At the r2SCAN level, C40 CrSi2 [P6222] shows a softest optical mode frequency at q = 0 (negative if unstable) of 210.6 cm-1, an isotropically averaged linear thermal expansion coefficient (TEC) at 300 K of 7.292 ×10⁻⁶ K⁻¹, a linear thermal expansion coefficient perpendicular to the c axis at 300 K of 7.804 ×10⁻⁶ K⁻¹, an α_c at 300 K of 6.268 ×10⁻⁶ K⁻¹, a Grüneisen parameter at 300 K of 1.669 and a constant-pressure heat capacity at 300 K of 60.81 J/(mol K). In experiments on CrSi2 (P6222), the linear thermal expansion coefficient is 13 10⁻⁶/K (hexagonal), the linear thermal expansion coefficient is 14.58 10⁻⁶/K (in the basal plane, 295 to 800 K, powder X-ray diffraction), the linear thermal expansion coefficient is 7.4 10⁻⁶/K (along c, 293 to 873 K), the Grüneisen parameter is 2 (295 K, approximate) and the heat capacity is 63.6 J/(mol K) (298.15 K). According to r2SCAN, NiRh4Al5 [P4/mmm] has a distance to the convex hull of 11 meV/atom, an E_coh of 5.50 eV/atom, a total density of states (TDOS) at E_F of 0.33 per eV per atom, a band value of the electronic specific heat coefficient of 7.8 mJ/(mol K²) and a mass density of 7.77 g/cm^3.